First-principles data

formula, symmetry, system, method, result, experiment
MgScMoO4, Imma, -, r2SCAN meta-GGA, formation enthalpy -2.74 eV per atom, -
Sc6Ru6Ga17, Fm-3m, -, r2SCAN meta-GGA, rigidity modulus 67 GPa; E 167 GPa, -
tetragonal double perovskite Sr2CaWO6, -, electrons, r2SCAN+SOC, absolute Seebeck coefficient S(T = 300 K) at doping level N = 1e+18 cm⁻³ -602 μV/K; absolute Seebeck coefficient S(T = 300 K) at doping level N = 1e+19 cm⁻³ -405 μV/K; absolute Seebeck coefficient S(T = 300 K) at doping level N = 1e+20 cm⁻³ -216 μV/K; absolute Seebeck coefficient S(T = 300 K) at doping level N = 1e+21 cm⁻³ -82 μV/K, -
ordered Hf0.875Ti0.125O2, P1, holes, HSE06+SOC, absolute Seebeck coefficient S(T = 600 K) at doping level N = 1e+18 cm⁻³ 746 μV/K; absolute Seebeck coefficient S(T = 600 K) at doping level N = 1e+19 cm⁻³ 548 μV/K; absolute Seebeck coefficient S(T = 600 K) at doping level N = 1e+20 cm⁻³ 353 μV/K; absolute Seebeck coefficient S(T = 600 K) at doping level N = 1e+21 cm⁻³ 175 μV/K, -
GaPO4, C2/m, in the GaVO4 lattice, HSE06 hybrid DFT, computed minimum direct band gap 3.233 eV, unstrained GaPO4 (P3121): band gap 7.1 eV
Sc2SbTe, Pmma, -, r2SCAN+rVV10, volume per atom 25.5 Å3/atom, -
YNiNbO5, C2/c, -, r2SCAN+U, computed lowest direct bandgap 3.37 eV, -
TbCuS2, P21/c, -, r2SCAN meta-GGA, phonon cutoff frequency 329 cm^-1; highest Γ-point LO phonon wavenumber 329 cm^-1; average phonon frequency 180 cm^-1; Debye temp. (from avg. phonon frequency) 345 K; largest phonon band gap 15 cm^-1; zero-point energy correction 33.5 meV/atom, -
MgPt2Ge, Cmcm, -, r2SCAN meta-GGA, L* 78; CIE a* 1; CIELAB b* 2; metric chroma C*_ab 2, -
ordered Sc3Ta0.5Nb0.5O, Fm-3m, -, r2SCAN meta-GGA, average DOS within approximately ±0.2 eV of the Fermi level 1.250 states/eV per atom, -
VTe4I, P-1, -, r2SCAN+rVV10, formation energy relative to the convex hull 99 meV/atom; atomisation energy per atom 2.98 eV per atom; volumetric mass density 6.06 g/cm³; E_form (SOC) -0.245 eV per atom, -
Hf4AlC2Bi, P-6m2, -, r2SCAN meta-GGA, ratio of absorption cross-section to particle volume for a small sphere suspended in water at wavelengths of 400 to 700 nm 18 μm²/μm³; ratio of absorption cross-section to particle volume for a small sphere suspended in water at wavelengths of 700 to 1350 nm 5.4 μm²/μm³, -